Computed values

compound	symmetry	case	functional	result	experiment
ilmenite-type CaSnO3	-	-	DFT-r2SCAN	calculated least direct gap with spin-orbit coupling 4.09 eV	-
PrBi2O4Cl	P4/mmm	electrons	r2SCAN + spin-orbit coupling	Seebeck coefficient at 900 K (doping 1e+18 per cm³) -505 μV/K; Seebeck coefficient at 900 K (doping 1e+19 per cm³) -310 μV/K; Seebeck coefficient at 900 K (doping 1e+20 per cm³) -135 μV/K	-
TmRuF7	P21/m	-	DFT-r2SCAN	hole mass (along b) 3.6 m_e; hole mass (along a) 5.9 m_e	-
Gd3NiSi2	Pnma	-	DFT-r2SCAN	net moment 3.72 μB/atom	net moment 3.6 μB/atom (by magnetisation measurements, on an annealed sample)
Mg2Zn2HfSnO8	C2/m	-	DFT (LDA)	hole mass (harmonic mean over directions) 1.671 m_e	-
CdHg3ZnTe5	R3m	-	DFT-PBEsol	volume 33.1 Å³/atom	-
Na2MgAlF7 weberite	-	electrons	r2SCAN + spin-orbit coupling	Seebeck coefficient at 900 K (doping 1e+18 per cm³) -565 μV/K; Seebeck coefficient at 900 K (doping 1e+19 per cm³) -368 μV/K; Seebeck coefficient at 900 K (doping 1e+20 per cm³) -181 μV/K	-
Au2SnGe	R-3m	-	DFT-r2SCAN	width of hyperbolic range 0.00 eV; mean interband ε2 from 800 to 2500 nm 22	-
CdBeS2	I-42d	electrons	r2SCAN + spin-orbit coupling	highest power factor over relaxation time (with a coefficient of at least 100 microvolt per K, 900 K) 11 ×10¹⁰ W/(m K² s)	-
IrCu3Zn4	Pmma	-	DFT-r2SCAN	states at the Fermi level per eV per atom of its element (Ir 5d) 0.68; states at the Fermi level per eV per atom of its element (Cu 3d) 0.10; states at the Fermi level per eV per atom of its element (Zn 3d) 0.010	-
C26H38N4NiO4	P-1	-	r2SCAN+rVV10	effective density of valence states at 300 K 2.4e+20 per cm³; distance to the next valence band of its spin 0.31 eV; distance to the valence top of the other spin 0.17 eV	-
Rb2ZrAs2	Ibam	-	r2SCAN+rVV10	electrons per atom (filled shells, Rb 4p) 6.0; band centre from the valence band top (filled shells, Rb 4p) -11.87 eV; electrons per atom (filled shells, Zr 4d) 2.8; electrons per atom (filled shells, As 4s) 1.7; band centre from the valence band top (filled shells, As 4s) -9.65 eV; electrons per atom (filled shells, As 4p) 4.2	-